Calculated properties

| Compound | Symmetry | System | experiment | Method | Remark | Result |
|---|---|---|---|---|---|---|
| Na<sub>3</sub>O(NO<sub>2</sub>) | Amm2 | - | - | r2SCAN, of the electrons alone, at long wavelengths | - | refractive index 1.762; birefringence 0.320 |
| tetragonal LaC<sub>2</sub> | I4/mmm | at p = 8 GPa | - | PBEsol | - | electronic DOS in a window of about ±0.2 eV centered on the Fermi energy 0.306 states/eV per atom; average Fermi velocity 7.799 10⁵ m/s; orientationally averaged unscreened plasma frequency 6.090 eV; intraband plasma frequency ω<sub>p</sub> (E ∥ ab) 5.685 eV; ħω_p,c 6.828 eV; ρ<sub>0λ</sub> averaged over transport directions 11.58 10⁻¹⁶ Ω m² |
| zinc-blende CdS | F-43m | +0.75% biaxial strain in the (110) plane | unstrained CdS (sphalerite, F-43m): band gap = 2.42 eV (298 K) | PBEsol | - | calculated E<sub>g</sub>^dir 0.960 eV |
| calcite CaCO<sub>3</sub> | R-3c | at p = 20 GPa | - | GLLB-SC | - | hole conductivity effective mass (directional harmonic mean) 3.484 mₑ |
| Zn<sub>2</sub>(NH<sub>2</sub>)F<sub>3</sub> | C2 | - | - | r2SCAN+rVV10 | - | shear modulus G 24.2 GPa; tensile modulus 63.1 GPa |
| Ru<sub>2</sub>GeSi | Fm-3m | - | - | r2SCAN | - | net magnetization 0.00 Bohr magnetons per atom |
| WNb<sub>2</sub> | P-3m1 | - | - | PBEsol | - | density 12.21 g/cc; mean nearest-neighbor separation 2.789 angstrom; lattice parameter a 4.557 angstrom; lattice parameter c 2.795 angstrom; average distance from the Nb site to its 8 nearest neighbors 2.791 angstrom |
| CsAcHg<sub>4</sub> | P6/mmm | - | - | r2SCAN | - | cell volume per atom 34.8 Å³ per atom |
| ZrWSSe<sub>3</sub> | P-3m1 | 2/2 SL | - | rVV10 | - | formation energy per atom -0.85 eV per atom |
| MgIr<sub>3</sub>Al<sub>2</sub> | Cmmm | - | - | r2SCAN | - | r2SCAN square-wire resistivity ρ (w = 8 nm, T = 300 K) 11.7 μΩ·cm; electronic contribution to the thermal conductivity at 300 K 375 W m-1 K-1 |
| As<sub>2</sub>TeSe<sub>2</sub> | R3m | - | - | r2SCAN+rVV10 | - | density 5.84 g/cc; cohesion energy 2.88 eV per atom |
| Rb2Mn2O3(SeO4)2 | R3 | - | - | r2SCAN+U | - | net magnetization 0.00 Bohr magnetons per atom |
| hcp Zr | - | at p = 4 GPa | - | optB86b-vdW | - | lowest optical-branch frequency at the BZ center (negative for an imaginary mode) 65.77 1/cm |
| CsAu<sub>3</sub> | P6/mmm | - | - | r2SCAN, from the optical spectrum | - | free-carrier plasma frequency ω<sub>p</sub> 3.72 eV |
| Pd<sub>2</sub>GaSb | P-6m2 | - | - | LDA | - | net magnetization 0.00 Bohr magnetons per atom |
| TbS<sub>2</sub> | Cc | - | - | r2SCAN | - | formation energy per atom -2.01 eV per atom |
| AgAuSn | I4/mmm | - | - | PET-OMAD-S (machine-learned potential) | - | lowest optical-branch frequency at the BZ center (negative for an imaginary mode) 40.95 1/cm |
| MoSeTe | P6<sub>3</sub>mc | sheet, number of layers: 4 | - | LDA | - | cleaving energy 0.34 J/m2 |
| LiMgIn<sub>4</sub> | P4/mmm | - | - | PBE | - | formation energy per atom -0.13 eV per atom |
| Ba<sub>2</sub>GaSn | Amm2 | - | - | r2SCAN | - | formation energy per atom -0.67 eV per atom |
| 2H-SiC | P6<sub>3</sub>mc | +1.2% uniaxial deformation along [0001] | unstrained SiC (P63mc): volume = 10.34 Å³/atom (diffraction) | revPBE | - | cell volume per atom 10.8 Å³ per atom |
| Sr<sub>4</sub>Bi<sub>2</sub>O | I4mm | - | - | HSE06 | - | calculated min. direct gap 1.60 eV |
| Li<sub>5</sub>Zn<sub>4</sub>Si<sub>4</sub> | R3m | - | - | r2SCAN+rVV10 | - | maximum plasma frequency over all directions 4.10 eV; plasma frequency spread Δω<sub>p</sub> (max − min) 3.21 eV |
| cubic LaH<sub>2</sub> | - | at p = 5 GPa | LaH2 (Fm-3m) at ambient pressure: resistivity = 30 μΩ cm (295 K) | PBEsol | - | room-temperature resistivity 14.8 μΩ·cm |
| β-RuP4 | P-1 | - | - | LDA | doubtful: it includes the strain energy of another functional's geometry | formation energy per atom -0.52 eV per atom |
| rock-salt MgS | Fm-3m | - | - | GW (G₀W₀@PBEsol) | - | calculated E<sub>g</sub>^dir 5.181 eV |
| Ca3Ni5Ga | P-1 | no spin | - | r2SCAN | - | density 5.69 g/cc; cohesion energy 3.82 eV per atom; density of states at the Fermi energy 0.404 per eV per atom |
| WMoO<sub>6</sub> | Pm | sheet, 1 ML | - | vdW-DF-C09 | - | cleaving energy 0.56 J/m2 |
| Cu2O | Pn-3m | at 5 GPa | - | PBEsol | - | lowest optical-branch frequency at the BZ center (negative for an imaginary mode) 59.44 1/cm; birefringence (n<sub>e</sub> − n<sub>o</sub>) 0.000 |
| FrSbPo<sub>2</sub> | R-3m | - | - | r2SCAN+rVV10 | - | cell volume per atom 42.5 Å³ per atom |
| BaGe<sub>2</sub>F | P4/nmm | - | - | r2SCAN+rVV10, from the optical spectrum | - | free-carrier plasma frequency ω<sub>p</sub> 4.96 eV |
| Ag | Fm-3m | - | volume = 17.05 Å³/atom (293 K, diffraction) | SCAN | - | cell volume per atom 16.9 Å³ per atom |